| formula | space group | case | method | result | experiment |
|---|---|---|---|---|---|
| YNbCo4Sn2 | P4/mmm | - | DFT-r2SCAN | density 8.74 g/cm³; energy above competing phases 96 meV/atom; cohesive energy 4.73 eV/atom; states at Fermi level 0.18 per eV per atom | - |
| ZnAl2GeN4 | Pmn21 | element: Ge | r2SCAN+rVV10, harmonic | root-mean-square displacement of Ge along one axis at 298 K by r2SCAN with dispersion forces 0.052 Å | - |
| CaF2 | Fm-3m | under biaxial strain of -3% in the (001) plane | DFT-PBE | theoretical smallest direct gap 7.457 eV | unstrained CaF2 (Fm-3m): smallest direct gap = 12.1 eV (far-UV reflectance) |
| CaSr2Bi2 | P-3m1 | - | PET-OMAD-S (machine-learned potential) | bulk modulus 29 GPa | - |
| KBiS2 | R-3m | - | PET-OMAD-S (machine-learned potential) | shear modulus (Hill average) 24.37 GPa; Young's modulus (Hill average) 60.70 GPa; elastic constant C11 77.04 GPa; elastic constant C12 21.08 GPa; elastic constant C13 23.86 GPa; elastic constant C33 66.34 GPa | - |
| CsRbS | P-62m | - | r2SCAN+rVV10 | formation energy -1.26 eV/atom | - |
| CuVS3 | Pnma | - | DFT-HSE06 | theoretical least direct gap 0.83 eV | - |
| MoNiSi | Cmcm | - | DFT-r2SCAN | shear modulus 146 GPa; Young's modulus 370 GPa | - |
| CaNb2O4 | Pbcm | - | DFT-r2SCAN | density-of-states mass of the electrons 1.82 mₑ; electron mass in the lightest direction 0.88 mₑ; electron mass in the heaviest direction 2.55 mₑ; electrons' distance to the next band at their edge 0.36 eV; density-of-states mass of the holes 0.74 mₑ; hole mass in the lightest direction 0.58 mₑ | - |
| c-BN | - | under biaxial strain of -0.5% in the (111) plane | DFT-PBEsol | volume 5.8 Å³/atom | unstrained BN (F-43m): volume = 5.91 Å³/atom (diffraction) |
| SrGaSnH | P3m1 | - | DFT-PBEsol | shear modulus (Hill average) 33.71 GPa; Young's modulus (Hill average) 80.58 GPa; elastic constant C11 117.1 GPa; elastic constant C12 29.59 GPa; elastic constant C13 20.23 GPa | - |
| LiGaSi2N4 | Pc | - | DD-r2SCANH with spin-orbit coupling | excess of the least direct gap over the band gap by DD-r2SCANH 0.22 eV | - |